DFT results

Hf4Ir2Pd2Sn2SbAs in R3m, (11-26) surface | r2SCAN meta-GGA (remark: may be polar) | surface energy: 1.9 J/m2
WTiMo₂Te₈ in Pmm2, at 1 gigapascals | rVV10 (remark: without LO-TO splitting) | top optical phonon: 270 cm-1
wurtzite-stannite Ag₂HgSnSe₄ | SOGGA | volume: 27 Å³/atom; vs expt.: volume = 27.13 Å³/atom (diffraction)
wurtz-kesterite Li₂ZnSnS₄ | r2SCAN meta-GGA | mean Bader basin volume (Li): 3.7 Å³ | mean Bader basin volume (Zn): 13.4 Å³ | mean Bader basin volume (Sn): 18.3 Å³ | mean Bader basin volume (S): 33.1 Å³
CsCrP₂Se₃S₄ in C2 | r2SCAN+rVV10 | field gradient Vzz (Cs): 5.35 ×10²¹ V/m² | field gradient's asymmetry (Cs): 0.69 | quadrupole coupling size (Cs): 0.444 MHz | highest NQR line (Cs): 0.090 MHz | field gradient Vzz (Cr): 0.126 ×10²¹ V/m² | field gradient's asymmetry (Cr): 0.33
zinc-blende BeSe in F-43m, +1.12% shear strain between [001] and [110] | DSH | theoretical smallest direct gap: 5.818 eV; vs expt.: unstrained BeSe (zincblende, F-43m): smallest direct gap = 5.5 eV (direct gap at zone centre)
Y3InN in Pm-3m, (111) surface, ending in half a plane of N over Y3In | r2SCAN meta-GGA | surface energy: 1.5 J/m2
defect chalcopyrite ZnAl₂Te₄, n-type conduction | r2SCAN with spin–orbit coupling | Seebeck coefficient at 300 K (doping 1e+18 per cm³): -391 μV/K | Seebeck coefficient at 300 K (doping 1e+19 per cm³): -211 μV/K | Seebeck coefficient at 300 K (doping 1e+20 per cm³): -112 μV/K | Seebeck coefficient at 300 K (doping 1e+21 per cm³): -44 μV/K
CuSnAs in P6₃mc | DFT (PBEsol) | lowest optical phonon at the zone centre (negative if imaginary): 15.31 cm⁻¹
Mg2Rh5PtB2 in P4/mbm | r2SCAN meta-GGA | mean Bader charge (Mg): 1.63 e | mean Bader charge (Rh): -0.57 e | mean Bader charge (Pt): -0.51 e | mean Bader charge (B): 0.04 e
grumiplucite (Bi₂HgS₄) in C2/m, 300 K | r2SCAN+rVV10 | lattice thermal conductivity: 1.6 W/(m K) | isotopically pure lattice thermal conductivity: 1.6 W/(m K) | lattice thermal conductivity in 100 nm grains: 1.2 W/(m K) | lattice thermal diffusivity: 1.0 mm²/s | isochoric heat capacity: 1.54 MJ/(m³ K) | heat capacity weighted anharmonic linewidth percent of frequency: 3.8
amorphous MgN₀.₁O₀.₈₆/4H-SiC gate stack | dielectric-dependent PBE0 (remark: a learned potential made the glass) | theoretical insulator gap: 4.184 eV